DFT results

r2SCAN+rVV10 gives KCuHg(CN)3 (space group R-3m) a crystallographic density D$_{x}$ of 3.96 g/cm3, a formation energy ΔE$_{cp}$ relative to the most competing phases of 315 meV per atom and a cohesive energy per atom of 4.69 eV atom⁻¹.
DFT (r2SCAN) gives ScTaOs$_{2}$ (space group Fm$\bar{3}$m) a crystallographic density D$_{x}$ of 15.68 g/cm3, a cohesive energy per atom of 7.66 eV atom⁻¹ and a N(E$_{F}$) of 0.09 per eV per atom.
hybrid DFT (HSE06) gives CsInF$_{4}$ (space group P4/mmm) a mean atomic volume of 20 Å³ per atom.
hybrid DFT (HSE06) gives Tl$_{2}$AgTaS$_{4}$ (space group Cm) a calculated band gap of 2.3 eV.
DFT (r2SCAN) gives thallium tetrathiophosphate (Tl$_{3}$PS$_{4}$) (space group Cmcm) a mean atomic volume of 27 Å³ per atom. Experiment gives Tl3PS4 (Pnma) a volume of 26.53 Å³/atom (diffraction).
hybrid DFT (HSE06) predicts that BaGe2As2 (space group P42mc) has a calculated min. direct gap of 0.93 eV.
DFT-PBEsol gives ScInGaN3 (space group Imm2) (+1.2% biaxial strain in the (001) plane) a static dielectric constant of 13.
PBEsol, harmonic predicts that LiMnO2 (space group Pmmn) has a softest optical mode frequency at q = 0 in GGA-PBEsol (negative if unstable) of 110 cm^-1, an ω$_{max}$(Γ) (PBEsol, no NAC) of 645 cm^-1, a lowest cell-doubling zone-boundary phonon frequency from PBEsol (imaginary frequencies given as negative) of 86 cm^-1, a PBEsol frequency of the most unstable phonon mode (negative, or 0 if no mode is unstable) of 0 cm^-1, an ω$_{max}$ (PBEsol phonons) of 717 cm^-1 and an average phonon frequency (PBEsol) of 349 cm^-1. Experimentally, LiMnO2 (Pmmn) has a highest zone-centre phonon of 657 cm⁻¹ (powder, Raman).
DFT-PBE predicts that beta-antimony trioxide (001) (8.1 Å film) (remark: doubtful: it includes the strain energy of another functional's geometry) has an E$_{surf}$ of 0.8 J/m2.
SCAN gives vacancy-ordered double perovskite cesium tellurium iodide (+0.8% biaxial strain in the (001) plane) a calculated band gap of 1.4 eV. When unstrained Cs2TeI6 (Fm-3m) is measured, the optical gap is 1.52 eV (optical).
DFT-PBE predicts that AlIn (space group P4/mmm) (remark: doubtful: it includes the strain energy of another functional's geometry) has an alloy formation energy referenced to the I4/mmm phases of indium and aluminum of 194.7 meV per atom.
rev-vdW-DF2 predicts that Hf2TiN3 (space group P-3m1) has an average DOS within approximately ±0.2 eV of the Fermi level of 0.333 states/eV per atom.
DFT (r2SCAN) gives half-Heusler TiIrSb a CBM effective mass of 0.71 mₑ.
r2SCAN+rVV10 gives RbCuBrCl2 (space group I4/mcm) a calculated band gap of 0.0 eV.